Formula & Space group & Case & Method & Result & measured \\
\hline
cubic intermetallic AuCdSn & F-43m & - & r²SCAN & enthalpy of formation -0.20 eV/atom & - \\
TaNbC2 & P-6m2 & - & PET-MAD-S 1.6 (machine-learned potential) & V/N 13.1 Å3/atom & - \\
trigonal CaBAsO5 & P31 & - & r²SCAN & V/N 11.5 Å3/atom & - \\
monoclinic ZnGaSnP3 (zinc gallium tin phosphide) & Cc & - & a calculation of effective masses (r2SCAN on HSE06's structure, without spin-orbit coupling) & average hole effective mass 0.41 m_0; electron DOS mass 0.17 m_0; m*_e along the lightest axis 0.14 m_0; maximum directional electron effective mass 0.17 m_0; splitting between the lowest and next conduction bands at the conduction band minimum 0.13 eV; density of states effective mass of holes m_dh 0.75 m_0 & - \\
cubic intermetallic ZrNi2Al & Fm-3m & keeping the ZrNi2Ga lattice & DFT-LDA & density of states within about 0.2 eV of the Fermi energy 0.777 states/eV per atom; avg. Fermi velocity v_F 3.414 10⁵ m/s; largest atomic spin magnetic moment 0.000 Bohr magnetons & - \\
rock-salt calcium telluride & - & -1% isotropic strain within the (001) plane & PET-OMat-S (machine-learned potential) & V/N 32.2 Å3/atom & unstrained CaTe (Fm-3m): volume 31.93 Å³/atom (diffraction) \\
tetragonal ZrTiFe2Sb2 (zirconium titanium iron antimonide) & P-4m2 & - & r2SCAN+rVV10 & ρ 7.32 g/cm^3; energy relative to the most stable decomposition products 87 meV atom⁻¹; cohesive energy 4.78 eV/atom; total density of states (TDOS) at E_F 0.39 per eV per atom & - \\
SrAl7P & I4mm & - & r²SCAN & hyperbolic window width ΔE 0.00 eV; chroma in the L*a*b* color space 1; CIE 1976 lightness (L*) 87; a* value 0.00; CIE b* -1; lowest plasma energy ħω_p over all polarisations 3.19 eV & - \\
NaAuTe & P63/mmc & - & HSE06+D3 & ρ 8.13 g/cm^3; energy relative to the most stable decomposition products -11 meV atom⁻¹ & - \\
La2O2(SO4) & C2/c & - & r2SCAN+D4 & ρ 5.49 g/cm^3; energy relative to the most stable decomposition products -130 meV atom⁻¹ & density 5.56 g/cm³ (directly measured, not X-ray density) \\
trigonal Pt3AgB (platinum silver boride) & P3m1 & - & GGA-PBE & net magnetization 0.00 μ_B/atom & - \\
α-chromium(III) oxide & - & - & r2SCAN+U+rVV10 & closest approach in energy of the top valence band to the next lower band around the VBM 0.00 eV; effective hole mass m_h* along the direction of smallest mass 5.24 m_0; m_h* along the heaviest direction 5.36 m_0; VB1–VB2 splitting at the VBM 0.26 eV & - \\
aluminum nitride (AlN) & - & -2% isotropic strain within the (0001) plane & PET-MAD-S 1.6+D3(BJ) (machine-learned potential) & strain energy per atom 12.33 meV atom⁻¹; avg. in-plane stress (+ = tension) -9.966 GPa & - \\
RbFe2Cl6 & Fm-3m & - & r2SCAN+U+rVV10 & maximum magnetic moment on an individual atom 4.01 Bohr magnetons; volume magnetization μ_0M 0.05 T; energy advantage of parallel spin alignment over the best alternative arrangement -159 meV per magnetic atom & - \\
K3Mn10Ge2As5 & P4mm & - & r²SCAN & net magnetization 0.00 μ_B/atom & - \\
orthorhombic KGe3P3 & Pmc21 & - & r2SCAN+rVV10 & net magnetization 0.00 μ_B/atom & - \\
orthorhombic Ga2Al5Ge3Sb6 & Imm2 & - & PBEsol, quasi-harmonic to first order & average linear thermal expansion coefficient at room temperature (PBEsol) 5.0 ppm/°C; PBEsol mean coefficient of linear thermal expansion (CLTE) between 300 and 1000 K 5.7 ppm/°C; PBEsol Grüneisen parameter γ at room temperature 0.57; PBEsol temperature derivative of pressure at constant volume at room temperature 0.80 MPa/K & - \\
rhombohedral Ba3Ho4O9 (barium holmium oxide) & R32 & gap: HSE06, wavelength: 589, thickness: 500 & PBEsol with independent particles and HSE06's gap, at long wavelengths & long-wavelength refractive index (IPA) 1.99; independent-particle birefringence Δn in the long-wavelength limit 0.026 & - \\
rhombohedral Y2Te2S & R-3m & - & r2SCAN+rVV10 & enthalpy of formation -1.79 eV/atom & - \\
KAsTeO6 & P312 & - & r2SCANh & calculated band gap E_g 4.83 eV & - \\
Ba2ScTaO6 & P4/mmm & - & DFT-LDA & hole effective mass (harmonic mean over directions) 1.605 m_0 & - \\
TlFe3(SO4)2(OH)6 & R-3m & - & r²SCAN & ρ 4.03 g/cm^3; energy relative to the most stable decomposition products -6 meV atom⁻¹; cohesive energy 4.30 eV/atom & - \\
orthorhombic BaFeO3 (barium iron oxide) & Cmcm & - & r2SCAN+U & calculated direct band gap 0.88 eV & - \\
anatase-type zirconium dioxide & - & - & GGA-PBEsol & ρ 4.796 g/cm^3; mean nearest-neighbour distance 2.067 Å; lattice constant a 4.001 Å; c 10.66 Å; mean distance between the zirconium site and the 6 closest atoms 2.093 Å & ZrO2 (phase not stated): density 6.1 g/cm³ (structural zirconia ceramic) \\